The ionization energy is 7.86 eV for tungsten, 6.63 eV for No, 7.83 eV for rhenium and 10.36 eV for sulfur.